{"formula": "LaSF", "sg": "Pnma", "experiment": "LaSF (P4/nmm): band gap = 2.8 eV (optical absorption edge)", "xc": "DFT (r2SCAN)", "calculated direct band gap [eV]": 3.42}
{"formula": "YScTiO5", "sg": "Pbam", "xc": "DFT (r2SCAN)", "cell volume per atom [Å3/atom]": 12.0}
{"formula": "wurtzite-derived ZnSiN2", "case": "free carriers (electrons)", "xc": "r2SCAN with spin–orbit coupling", "highest power factor normalised by the relaxation time at room temperature [×10¹⁰ W/(m K² s)]": 2.4, "highest power factor normalised by the relaxation time at 600 K [×10¹⁰ W/(m K² s)]": 6.6, "highest power factor normalised by the relaxation time at 900 K [×10¹⁰ W/(m K² s)]": 12}
{"formula": "KCON5", "sg": "P21/c", "xc": "hybrid DFT (HSE06)", "calculated Eg [eV]": 2.41}
{"formula": "Ba2AgAlS4", "sg": "P21/c", "xc": "r2SCAN+rVV10", "minimum aluminum–sulfur bond distance d_min [angstrom]": 2.23, "minimum silver–sulfur bond distance d_min [angstrom]": 2.51, "minimum barium–sulfur bond distance d_min [angstrom]": 3.13}
{"formula": "KPdF6", "sg": "R-3m", "case": "-3.6% uniaxial strain along [1-100], other dimensions held", "xc": "DFT (r2SCAN)", "mean nearest-neighbour distance [angstrom]": 1.973, "shortest K nearest-neighbour distance [angstrom]": 2.622, "longest center-to-vertex distance in the K coordination polyhedron [angstrom]": 2.902}
{"formula": "Cs2MgICl3", "sg": "Immm", "xc": "EV93", "electron effective mass m* [mₑ]": 0.46}
{"formula": "LaTiSbS6", "sg": "Pmc21", "xc": "r2SCAN+rVV10", "formation energy [eV atom⁻¹]": -1.21}
{"formula": "EuAg2Si2", "sg": "I4/mmm", "case": "(110) plane strained biaxially by +1.6%, remaining dimensions unchanged", "xc": "DFT-PBEsol", "electronic DOS in a window of about ±0.2 eV centered on the Fermi energy [states/eV per atom]": 1.447, "spin polarization P close to the Fermi level [%]": 80.56, "maximum spin magnetic moment on a single atom [Bohr magnetons]": 6.463, "strain energy per atom [meV per atom]": 6.168, "mean in-plane stress (negative in compression) [GPa]": 3.357}
{"formula": "Ba3Mn4Zn4As4Te5", "sg": "I-4m2", "xc": "r2SCAN+rVV10", "maximum local magnetic moment [Bohr magnetons]": 3.98, "μ0M [T]": 0.00, "absolute DOS spin polarization at EF [%]": 2, "E(lowest non-FM order) − E(FM) [meV per magnetic atom]": -410}
{"formula": "Ba3MgRh2O9", "sg": "P63/mmc", "case": "evaluated at temperature T = 300 K", "xc": "DFT (r2SCAN)", "frequency below which phonons contribute 50% of κL in 100 nm grains [cm-1]": 62, "frequency below which phonons contribute 90% of κL in 100 nm grains [cm-1]": 222}
{"formula": "Mo2STe3", "sg": "C2/m", "case": "sheet, 1 layer", "xc": "r2SCAN+rVV10", "energy of cleavage [J/m²]": 0.35}
{"formula": "ScRh3Al2", "sg": "P4/mmm", "xc": "DFT (r2SCAN)", "absolute value of eQV_zz/h at the aluminum nucleus [MHz]": 1.78, "highest Al NQR frequency [MHz]": 0.534}
{"formula": "BeCN2", "sg": "I-4m2", "case": "+4.5% (001) biaxial strain", "xc": "PET-OMat-S (machine-learned potential)", "cell volume per atom [Å3/atom]": 10.3}
{"formula": "Nb2MoMn", "sg": "Fm-3m", "xc": "DFT (r2SCAN)", "average Bader charge of Nb [e]": 0.62, "average Bader charge of Mo [e]": -0.71, "average Bader charge of Mn [e]": -0.52}
{"formula": "Rb2NiF6", "sg": "Fm-3m", "case": "Rb migration by the interstitial mechanism, charge: 1, path: the easiest", "xc": "r2SCAN+U on a learned potential's paths", "migration energy barrier [eV]": 1.84}
{"formula": "CdRuO4", "sg": "P2/c", "xc": "r2SCAN shifted to the HSE06 gap", "calculated absorption onset energy minus bandgap [eV]": 0.13, "photon energy at which the direct absorption coefficient reaches 10 μm⁻¹ [eV]": 1.35, "α_direct at λ = 589 nm [per μm]": 36, "limiting efficiency of a 0.5-micrometre-thick solar cell based on the direct absorption spectrum [%]": 29.3}
{"formula": "Au2SeS", "sg": "Cm", "xc": "r2SCAN+rVV10", "average Bader charge of Au [e]": 0.20, "average Bader charge of Se [e]": -0.07, "average Bader charge of S [e]": -0.32}
{"formula": "ScTaO4 (010) on PbTe (111)", "xc": "r2SCAN+rVV10", "ideal work of separation [J/m²]": 0.36, "minimum interfacial distance [angstrom]": 2.46, "dipole potential step across the interface [eV]": 0.00}
{"formula": "Ti3Mo", "sg": "Fm-3m", "xc": "r2SCAN with spin–orbit coupling", "spin part of the magnetisation [T]": 0.47}
{"formula": "TiCr2Te6", "sg": "C2/m", "xc": "OFR2", "net magnetic moment μ [μ_B/atom]": 0.57}
{"formula": "Mg5Pd2Pt", "sg": "Pbam", "xc": "DFT (r2SCAN)", "cell volume per atom [Å3/atom]": 16.9}
{"formula": "CuAlSe2 (110) on top of Ba3V2O8 (01-12)", "xc": "r2SCAN+rVV10 with HSE06 band edges", "VBO (CuAlSe2 relative to Ba3V2O8) [eV]": 3.16, "CBO (CuAlSe2 relative to Ba3V2O8) [eV]": 0.13}
{"formula": "Sc2GeSe", "sg": "R-3m", "xc": "rev-vdW-DF2", "cell volume per atom [Å3/atom]": 20.6}